| Crystal | Space group | System | experiment | Theory | Remark | Result |
|---|---|---|---|---|---|---|
| SnBiSbO6 | No. 163 | - | - | r²SCAN | - | modulus of the oxygen nuclear quadrupole coupling e²Qq/h 5.78 MHz; O NQR frequency ν_NQR (highest line) 1.67 MHz |
| PtNi5Ti2 | No. 55 | - | - | r²SCAN | - | atomic volume 12 Å3/atom |
| Pb4H6Cl10Si4 | No. 2 | at 4.5 GPa | - | r²SCAN+rVV10 | - | theoretical band gap 1.7 eV |
| vanadia (V2O5) | No. 9 | - | V2O5 (Pmmn): volume = 12.91 Å³/atom (diffraction) | r²SCAN | - | atomic volume 13 Å3/atom |
| Mg4In2Bi | Cmcm | - | - | r²SCAN | - | reflectivity at 450 nm 72 %; reflectivity at 550 nm 69 %; reflectivity at 633 nm 69 %; reflectivity at 650 nm 69 % |
| D019 lanthanum trialuminide | - | (11-20) face | - | r²SCAN | - | γ_surf 1.2 J m⁻² |
| SrZn2Si2 | I4/mmm | - | - | r²SCAN | - | imaginary part of the interband dielectric function at 3 eV 23; imaginary part of the interband dielectric function at 5 eV 7.2 |
| ordered Sb2Se2.5S0.5 | No. 11 | - | - | r²SCAN+rVV10 | - | E_f -0.3 eV atom⁻¹ |
| AlKRb2Cl6 | No. 225 | - | - | r²SCAN | - | r²SCAN bandgap excluding SOC 5.59 eV |
| LaCr2Al20 | Fd-3m | - | - | r²SCAN | - | free-carrier plasma frequency 2.93 eV; RMS Fermi velocity 3.69 ×10⁵ m/s; product of resistivity and mean free path 23.8 ×10⁻¹⁶ Ω m²; degree of transport spin polarisation -11 % |
| PaHg2Tl2I6 | No. 12 | - | - | r²SCAN+rVV10 | - | E_f -0.7 eV atom⁻¹ |
| Ir3Se8 | R-3 | - | - | r²SCAN | - | E_f -0.4 eV atom⁻¹ |
| CaPd2Zn2 | I4/mmm | - | - | LDA (VWN) | - | near-Fermi-level density of states (DOS, window half-width ≈ 0.2 eV) 0.347 states/eV per atom |
| YbCmS3 | No. 63 | - | - | r²SCAN | Two compounds that might be among its lowest competing phases, Yb11Cm4S22 (structure by analogy, space group C2/m, with 37 atoms in its primitive cell) and Yb3CmS6 (structure by analogy, space group P2_1/m, with 20 atoms in its primitive cell), went uncalculated, so the energy above the hull may be too low | convex hull distance ΔE_hull 28 meV per atom |
| Al2CoY | - | (001) slab, roughly 14 Å in thickness, outermost Al sites occupied by Si | - | BEEF-vdW | - | theoretical band gap 0.0 eV |
| La4P2Se | No. 166 | - | - | r²SCAN+rVV10 | - | layer thickness between outermost atomic planes 10.41 Å; layer strain upon isolation from the bulk -0.8 %; centre-to-centre layer separation in the crystal 13.71 Å; minimum interlayer atom–atom distance 4.08 Å |
| Sr2RuCu3Ge4 | P-4m2 | - | - | r²SCAN | - | magnetic moment 0.0 μB per atom |
| ordered inverse spinel magnesium indate | No. 91 | - | - | r²SCAN | without LO-TO splitting | highest phonon wavenumber at q = 0 (without LO–TO splitting) 667 cm-1 |
| HfGaCl5 | No. 15 | - | - | r²SCAN+rVV10 | - | c-axis electron effective mass 0.90 m0; electron effective mass along [010] 1.7 m0; effective electron mass along a* 2.1 m0 |
| CsSCN | Pnma | - | - | HSEsol | - | elastic stiffness c33 27.8 GPa; elastic stiffness c44 1.1 GPa; elastic stiffness c66 2.6 GPa |
| Hf3B4 | No. 71 | - | - | r²SCAN | - | SC transition temperature (mu star = 0.10) 0.00 K; SC transition temperature (mu star = 0.16) 0.00 K |
| LiClO4·H2O | No. 15 | - | - | HSE | - | theoretical band gap 8.0 eV |
| CuHf35 | No. 187 | nonmagnetic calculation | - | r²SCAN | - | atomic volume 22 Å3/atom |
| GaSiTe | R-3m | - | - | r²SCAN + SOC | The undoped crystal's own electrons and holes change the coefficient by 10 μV/K or more up to 10¹⁸ per cm³ at 900 K, and the second set's often at heavier doping and lower temperature too. Those values hang on the gap, and on giving electrons and holes the same relaxation time. r2SCAN usually makes a gap too narrow. HSE06 gives these bands a gap of 1.08 eV | undoped a-axis Seebeck coefficient at 600 K -430 μV/K; undoped a-axis Seebeck coefficient at 900 K -343 μV/K; intrinsic Seebeck coefficient along the c axis at 600 K 324 μV/K; intrinsic Seebeck coefficient along the c axis at 900 K 278 μV/K |
| VTiB3 | No. 63 | (010) face | - | r²SCAN | - | work function 4.0 eV |
| AlCdAsS | No. 160 | at the lattice parameters of CdGaAsS | - | SOGGA11-X | - | theoretical band gap 3.8 eV |
| CuLa2N2F2 | No. 139 | - | - | r²SCAN | - | C11 227 GPa; C12 103 GPa; C13 68.4 GPa; C33 211 GPa; C44 44.3 GPa; C66 84.5 GPa |
| Zr2Hf2N3 | No. 160 | neutral missing N atom (next to 3 Hf and 3 Zr), 28-atom host supercell | - | r²SCAN | - | average nearest-neighbor outward relaxation at the defect site 0.026 Å; maximum host-atom displacement 0.080 Å |
| Sr2GeS4 | No. 40 | - | - | r²SCAN+rVV10 shifted to the HSE06 gap | - | a-axis refractive index at 589 nm 2.26; refractive index at 589 nm for light polarized along b 2.23; index of refraction along c at a wavelength of 589 nm 2.29 |
| nickel monogermanide (NiGe) | No. 12 | +1% equibiaxial strain in (001) | - | r²SCAN | - | unit cell dimension a 11.80 Å; b-axis lattice constant 3.821 Å; cell parameter along the c axis 4.863 Å; D_calc 8.125 g cm⁻³; average nearest-neighbor distance ⟨dNN⟩ 2.409 Å; d_min(Ge–first shell) 2.388 Å |
| Ga3Zn9Mo2 | No. 164 | - | - | r²SCAN | metallic, and in good metals electrons carry most of the heat | Wiedemann–Franz estimate of κe at T = 300 K 28 W/mK; B/G 1.93; compressional wave velocity 5.10 km s⁻¹; transverse wave speed cT 2.83 km s⁻¹; Debye velocity 3.15 km s⁻¹; Debye characteristic temperature 373 K; lower limit of lattice thermal conductivity 0.95 W/mK |
| UCe2La3N6 | No. 12 | - | - | r²SCAN | - | E_f -1.6 eV atom⁻¹ |